Within r²SCAN, Ca$_{3}$CuAg$_{3}$ (C2/m, #12) is found to have a convex hull distance ΔE$_{hull}$ of 32 meV atom⁻¹, a cohesive energy of 2.92 eV atom⁻¹, a Fermi-level density of states of 0.48 per eV per atom, a bare electronic specific heat coefficient γ of 7.91 mJ/(mol K²) and a mass per unit volume of 4.96 g/cc.
Within PBEsol+DMFT, ZrRuFeSn (F-43m, #216) is found to have an electronic specific heat coefficient of 1.148 mJ/(mol K²).
La2MgIr5B2 (P4/mbm) was studied in r²SCAN, where its convex hull distance ΔE$_{hull}$ equals 190 meV atom⁻¹, its cohesive energy equals 6.32 eV atom⁻¹, its Fermi-level density of states equals 0.31 per eV per atom, its bare electronic specific heat coefficient γ equals 7.3 mJ/(mol K²), its mass per unit volume equals 13.48 g/cc and its formation energy with SOC equals -0.539 eV atom⁻¹.
chalcopyrite TlCuS$_{2}$ (I-42d, #122) was studied in r²SCAN, where its vib. entropy (50 K) equals 24.8 J/(mol K), its vib. entropy (100 K) equals 58.0 J/(mol K), its vib. entropy (200 K) equals 110.4 J/(mol K), its vib. entropy (298 K) equals 146.4 J/(mol K), its vib. entropy (600 K) equals 213.6 J/(mol K) and its vib. entropy (1000 K) equals 264.0 J/(mol K). As measured, it has a standard entropy of 172.7 J/(mol K) (298 K, EMF).
Within r²SCAN, ScCoC$_{2}$ (P4/nmm, #129) is found to have a vib. entropy (50 K) of 1.6 J/(mol K), a vib. entropy (100 K) of 10.0 J/(mol K), a vib. entropy (200 K) of 36.8 J/(mol K), a vib. entropy (298 K) of 62.0 J/(mol K), a vib. entropy (600 K) of 119.6 J/(mol K) and a vib. entropy (1000 K) of 167.2 J/(mol K).
Within r²SCAN, Zr$_{41}$Ca$_{27}$Hf$_{23}$Cu$_{9}$ metallic glass (remark: a learned potential made the glass; the alloy has partly unmixed) is found to have a DOS(E$_{F}$) of 1 per eV per atom and a γ$_{bare}$ of 2.9 ×10⁻⁴ k_B/K per atom.
Within GGA-PBEsol, hexagonal InN is found to have a mean linear expansion coefficient α at 300 K of 3.652 ppm/K, a Grüneisen coefficient at a temperature of 300 K of 0.705, a C$_{p}$ at 300 K of 39.32 J/(mol K) and an entropy at 298.15 K of 46.02 J/(mol K). In the lab, it shows a linear thermal expansion coefficient of 3.8 10⁻⁶/K (wurtzite, 298 K), a heat capacity of 41.7 J/(mol K) (298 K) and a standard entropy of 10.4 cal/(mol K) (298.15 K).
Within r²SCAN, AgV$_{2}$S$_{4}$ (C2/m, #12) is found to have a convex hull distance ΔE$_{hull}$ of 21 meV atom⁻¹, a cohesive energy of 4.34 eV atom⁻¹, a Fermi-level density of states of 0.37 per eV per atom, a bare electronic specific heat coefficient γ of 6.16 mJ/(mol K²) and a mass per unit volume of 4.40 g/cc.